Formula, Symmetry, System, Functional, Result, measured
K2SnAs2S6, "P-3, #147", -, r²SCAN+rVV10, cell volume per atom 25 Å³ per atom, "volume = 25.59 Å³/atom (293 K, diffraction)"
Ba3Sc2HfO9, "P-3m1, #164", -0.5% biaxial strain parallel to (0001), vdW-DF-cx, cell volume per atom 14 Å³ per atom, -
BaSrCuGa, "R3m, #160", -, r²SCAN+rVV10, mass density 4.27 g/cm3, -
Cs4Mn3InCl12, Im-3m, -, r²SCAN+U+rVV10, VB1–VB2 splitting in the spin channel of the VBM 2.18 eV, -
half-Heusler HfRhAs, "F-43m, #216", "neutral interstitial Rh, pure-element reservoirs, 24-atom supercell", TM, ΔEf 1.5 eV, -
LaGeS3, P21/c, -, r2SCAN, mass density 4.24 g/cm3; formation energy with respect to competing phases 21 meV/atom; cohesive energy (E_coh) 4.79 eV/atom, -
LaNbO4 (lanthanum orthoniobate), "P2/c, #13", at 300 kelvin, r2SCAN, "κL,a 5.3 W/m·K; lattice thermal conductivity along the b axis 4.3 W/m·K; κph ∥ c 5.3 W/m·K", -
Ca2Au4Zn5, "Fmmm, #69", -, r2SCAN, density of states at the Fermi level with spin-orbit coupling 0.44 per eV per atom, -